Simulation summary

compound, space group, theory, cell volume per atom [Å^3/atom], expt.
MgNi2O4, "P-1, No. 2", r2SCAN+U, 10, -
C3H9NOSi, "P21/c, No. 14", r2SCAN+rVV10, 9, "volume 10.21 Å³/atom (293 K, diffraction)"